DFT results

Calculations on Au$_{4}$Mg$_{2}$Y$_{3}$ in #38 with r2SCAN yield a ρλ along the worst axis of 22.4 ×10⁻¹⁶ Ω m². Calculations on CuTi$_{4}$C$_{2}$ in #63 with r2SCAN yield a D(E$_{F}$) of 0.53 per eV per atom. With r2SCAN, we obtain for RhMgDy$_{4}$ in #216 a CIE 1976 lightness of 80, a CIELAB red-green coordinate a* of -2, a CIELAB b* of -1 and a C*$_{ab}$ of 3. Calculations on the (001) face of Al$_{2}$FeMn in #47 (top layer half a plane of Mn, then Al) with r2SCAN yield a surface energy γ of 2.0 J m⁻². Calculations on Bi2Zn2Sb4Te4Se3S4 in P-3m1 with r2SCAN+rVV10 yield an E$_{f}$ of -0.4 eV atom⁻¹. With r2SCAN+rVV10, we obtain for TlCuTcBr6 in P312 an electron DOS effective mass of 4.6 m₀, a conduction-band effective DOS at room temperature of 2.4e+20 cm⁻³, a ΔE to next CB (same spin) of 0.04 eV, an effective mass of holes of 2.6 m₀, a m*$_{DOS}$,h of 3.1 m₀ and a 300 K effective density of valence-band states N$_{V}$ of 1.4e+20 cm⁻³. Calculations on SnZnAg$_{2}$S$_{4}$ in #82 with r2SCAN yield a first-neighbor distance r(Zn–S) of 2.34 Å, a first-neighbor distance r(Sn–S) of 2.42 Å and a first-neighbor distance r(Ag–S) of 2.55 Å. With r2SCAN, we obtain for Pb$_{4}$Pd$_{5}$CoSe$_{4}$ in #10 a magnetization M of 0.0 μB per atom. With r2SCAN, we obtain for GdPt2 in Fd-3m a real permittivity ε′ at 633 nm of 2.7 and an imaginary part of the dielectric function at 633 nm of 33. Calculations on TaCr2 in Fd-3m (+0.75% biaxial strain in the (111) plane) with r2SCAN yield a volume per atom of 14 A^3/atom. In the lab, unstrained TaCr2 (P63/mmc) shows a volume of 14.11 Å³/atom (diffraction). With r2SCAN, we obtain for Sc6ZnGa5 in Cmmm a real permittivity ε′ at 633 nm of 0.26 and an imaginary part of the dielectric function at 633 nm of 28. Calculations on Ag$_{5}$Pd$_{6}$Mn in #65 with r2SCAN yield a volume per atom of 16 A^3/atom. Calculations on La3Ag2Ga9 in Immm with r2SCAN yield a ħω_p of 3.44 eV, a Fermi-surface rms average of v$_{F}$ of 5.35 ×10⁵ m/s, a bulk resistivity × electron mean free path of 24.1 ×10⁻¹⁶ Ω m², a smallest intraband plasma frequency of 3.01 eV, a maximum plasma frequency of 3.77 eV and a product of bulk resistivity and mean free path (ρ$_{0λ}$) along the optimal axis of 21.7 ×10⁻¹⁶ Ω m². With r2SCAN+rVV10 with HSE06 band edges, we obtain for N on Se's site in BiAl2Se4 in P4/nnc (in the growth that favours it most) (remark: further charges may be stable) an E$_{form}$ at the VBM (q = +1) of 2.33 eV and an E$_{form}$ at the VBM (q = -1) of 3.65 eV. With WC, we obtain for Pt$_{6}$CrV in #123 (+1.5% (001) biaxial strain) a DOS within ~0.2 eV of E$_{F}$ of 1.006 states/eV per atom, a spin polarisation of the electronic states near the Fermi level of 51.26 % and a highest spin magnetic moment among all atomic sites of 3.260 μ_B. Calculations on Pt$_{2}$La$_{2}$GeAs in #187 with r2SCAN yield an imaginary part of the interband dielectric function at 3 eV of 10 and an imaginary part of the interband dielectric function at 5 eV of 7.5.